Ru3Zr2Si in P-3m1, trigonal was studied in DFT-r2SCAN, where its mean linear thermal expansion coefficient at 300 K equals 6.969 10⁻⁶/K, its mean Grüneisen parameter at 300 K equals 1.868, its heat capacity at constant pressure at 300 K equals 139.92 J/(mol K) and its entropy at 298.15 K equals 170.04 J/(mol K).

Measurements on GaSb (F-43m) find a linear thermal expansion coefficient of 6.9 10⁻⁶/K (zincblende, 300 K), a Grüneisen parameter of 0.75 (high-temperature value, thermal expansion), a heat capacity of 48.5 J/(mol K) (298.15 K) and a standard entropy of 76.1 J/(mol K) (298 K). gallium(III) antimonide (GaSb) was studied in PET-OMAD-S (machine-learned potential), where its mean linear thermal expansion coefficient at 300 K equals 6.458 10⁻⁶/K, its mean Grüneisen parameter at 300 K equals 0.668, its heat capacity at constant pressure at 300 K equals 47.86 J/(mol K) and its entropy at 298.15 K equals 78.82 J/(mol K).

Within DFT-r2SCAN, YTiB4 in Pmmm is found to have a mean linear thermal expansion coefficient at 300 K of 6.152 10⁻⁶/K, a mean Grüneisen parameter at 300 K of 1.369, a heat capacity at constant pressure at 300 K of 100.56 J/(mol K) and an entropy at 298.15 K of 76.38 J/(mol K).

Within DFT-PBEsol, Sn3PbTe4 in Pm-3m, cubic is found to have a mean linear thermal expansion coefficient at 300 K of 19.53 10⁻⁶/K, a mean Grüneisen parameter at 300 K of 2.197, a heat capacity at constant pressure at 300 K of 204.64 J/(mol K) and an entropy at 298.15 K of 412.08 J/(mol K).

When BaO (Fm-3m) is measured, the linear thermal expansion coefficient is 12.8 10⁻⁶/K, the Grüneisen parameter is 1.56 and the heat capacity is 47.3 J/(mol K) (298.15 K). When BaO (phase not stated) is measured, the standard entropy is 16.8 cal/(mol K) (298 K, nonstoichiometric phase). BaO in F-43m was studied in DFT-PBEsol, where its mean linear thermal expansion coefficient at 300 K equals 4.033 10⁻⁶/K, its mean Grüneisen parameter at 300 K equals 0.439, its heat capacity at constant pressure at 300 K equals 45.62 J/(mol K) and its entropy at 298.15 K equals 68.42 J/(mol K).

A15 Nb3Ir was studied in DFT-r2SCAN, where its mean linear thermal expansion coefficient at 300 K equals 5.343 10⁻⁶/K, its mean Grüneisen parameter at 300 K equals 1.611, its heat capacity at constant pressure at 300 K equals 96.72 J/(mol K) and its entropy at 298.15 K equals 131.80 J/(mol K).

Within PET-OMAD-S (machine-learned potential), KNaSe in F-43m, cubic is found to have a mean linear thermal expansion coefficient at 300 K of 34.82 10⁻⁶/K, a mean Grüneisen parameter at 300 K of 1.674, a heat capacity at constant pressure at 300 K of 76.62 J/(mol K) and an entropy at 298.15 K of 127.77 J/(mol K).

In experiments on PdS (P42/m), the heat capacity is 10.374 cal/(mol K) (298 K) and the standard entropy is 46 J/(mol K) (298 K). palladium monosulfide (PdS) in P42/mmc, tetragonal was studied in DFT-PBEsol, where its mean linear thermal expansion coefficient at 300 K equals 3.435 10⁻⁶/K, its mean Grüneisen parameter at 300 K equals 0.553, its heat capacity at constant pressure at 300 K equals 43.80 J/(mol K) and its entropy at 298.15 K equals 56.08 J/(mol K).

Ni3PtSi8 in Pm-3m, cubic was studied in DFT-r2SCAN, where its mean linear thermal expansion coefficient at 300 K equals 9.690 10⁻⁶/K, its mean Grüneisen parameter at 300 K equals 1.792, its heat capacity at constant pressure at 300 K equals 264.6 J/(mol K) and its entropy at 298.15 K equals 272.9 J/(mol K).

Mg3BeP2N6 in P1, triclinic was studied in DFT-r2SCAN, where its mean linear thermal expansion coefficient at 300 K equals 4.774 10⁻⁶/K, its mean Grüneisen parameter at 300 K equals 1.025, its heat capacity at constant pressure at 300 K equals 180.7 J/(mol K) and its entropy at 298.15 K equals 130.4 J/(mol K).

chalcopyrite MgSnP2 was studied in DFT-r2SCAN, where its mean linear thermal expansion coefficient at 300 K equals 4.073 10⁻⁶/K, its mean Grüneisen parameter at 300 K equals 0.527, its heat capacity at constant pressure at 300 K equals 88.48 J/(mol K) and its entropy at 298.15 K equals 111.20 J/(mol K).

Sc2AlN3 in Pmmn, orthorhombic was studied in DFT-PBEsol, where its mean linear thermal expansion coefficient at 300 K equals 9.005 10⁻⁶/K, its mean Grüneisen parameter at 300 K equals 2.047, its heat capacity at constant pressure at 300 K equals 111.78 J/(mol K) and its entropy at 298.15 K equals 88.44 J/(mol K).

Within DFT-PBEsol, AlIn3N4 in P-43m, cubic is found to have a mean linear thermal expansion coefficient at 300 K of 3.763 10⁻⁶/K, a mean Grüneisen parameter at 300 K of 0.772, a heat capacity at constant pressure at 300 K of 149.44 J/(mol K) and an entropy at 298.15 K of 157.04 J/(mol K).

Pd4SO3 in I-42m, tetragonal was studied in DFT-PBEsol, where its mean linear thermal expansion coefficient at 300 K equals 5.331 10⁻⁶/K, its mean Grüneisen parameter at 300 K equals 0.939, its heat capacity at constant pressure at 300 K equals 163.36 J/(mol K) and its entropy at 298.15 K equals 182.96 J/(mol K).

Within DFT-r2SCAN, SiSeS in I212121, orthorhombic is found to have a mean linear thermal expansion coefficient at 300 K of 9.718 10⁻⁶/K, a mean Grüneisen parameter at 300 K of 0.521, a heat capacity at constant pressure at 300 K of 63.99 J/(mol K) and an entropy at 298.15 K of 82.29 J/(mol K).

Measurements on BaTe (Fm-3m) find a standard entropy of 99.6 J/(mol K) (298 K). Within DFT (LDA), rocksalt barium monotelluride (BaTe) in Fm-3m, cubic is found to have a mean linear thermal expansion coefficient at 300 K of 13.51 10⁻⁶/K, a mean Grüneisen parameter at 300 K of 1.421, a heat capacity at constant pressure at 300 K of 50.02 J/(mol K) and an entropy at 298.15 K of 98.30 J/(mol K).

molybdenum monophosphide (MoP) in P-6m2, hexagonal was studied in DFT-r2SCAN, where its mean linear thermal expansion coefficient at 300 K equals 5.450 10⁻⁶/K, its mean Grüneisen parameter at 300 K equals 1.504, its heat capacity at constant pressure at 300 K equals 42.96 J/(mol K) and its entropy at 298.15 K equals 41.38 J/(mol K).

LuInB2O6 in R-3, rhombohedral was studied in PET-OMAD-S (machine-learned potential), where its mean linear thermal expansion coefficient at 300 K equals 3.900 10⁻⁶/K, its mean Grüneisen parameter at 300 K equals 0.608, its heat capacity at constant pressure at 300 K equals 167.9 J/(mol K) and its entropy at 298.15 K equals 181.6 J/(mol K).

In experiments on Nb0.75Sb0.25 (alloy, Pm-3n), the heat capacity is 24.45 J/(mol K) (300 K, heat-pulse calorimetry). Nb3Sb in Pm-3n, cubic was studied in DFT-PBEsol, where its mean linear thermal expansion coefficient at 300 K equals 6.892 10⁻⁶/K, its mean Grüneisen parameter at 300 K equals 1.764, its heat capacity at constant pressure at 300 K equals 96.52 J/(mol K) and its entropy at 298.15 K equals 126.44 J/(mol K).

Within PET-OMAD-S (machine-learned potential), δ-tungsten mononitride (WN) in P-6m2, hexagonal is found to have a mean linear thermal expansion coefficient at 300 K of 6.892 10⁻⁶/K, a mean Grüneisen parameter at 300 K of 2.202, a heat capacity at constant pressure at 300 K of 41.62 J/(mol K) and an entropy at 298.15 K of 47.10 J/(mol K).

Within DFT-r2SCAN, CsCl-type ruthenium monosilicide (RuSi) in Pm-3m, cubic is found to have a mean linear thermal expansion coefficient at 300 K of 7.930 10⁻⁶/K, a mean Grüneisen parameter at 300 K of 2.251, a heat capacity at constant pressure at 300 K of 44.76 J/(mol K) and an entropy at 298.15 K of 46.52 J/(mol K).

Within DFT-r2SCAN, chalcopyrite magnesium silicon arsenide (MgSiAs2) in I-42d, tetragonal is found to have a mean linear thermal expansion coefficient at 300 K of 4.407 10⁻⁶/K, a mean Grüneisen parameter at 300 K of 0.553, a heat capacity at constant pressure at 300 K of 88.72 J/(mol K) and an entropy at 298.15 K of 113.12 J/(mol K).

YTlS2 in C2/m, monoclinic was studied in DFT-PBEsol, where its mean linear thermal expansion coefficient at 300 K equals 17.08 10⁻⁶/K, its mean Grüneisen parameter at 300 K equals 1.685, its heat capacity at constant pressure at 300 K equals 96.84 J/(mol K) and its entropy at 298.15 K equals 155.60 J/(mol K).

Within DFT-r2SCAN, YScP2 in P4/mmm, tetragonal is found to have a mean linear thermal expansion coefficient at 300 K of 9.876 10⁻⁶/K, a mean Grüneisen parameter at 300 K of 1.560, a heat capacity at constant pressure at 300 K of 91.36 J/(mol K) and an entropy at 298.15 K of 104.32 J/(mol K).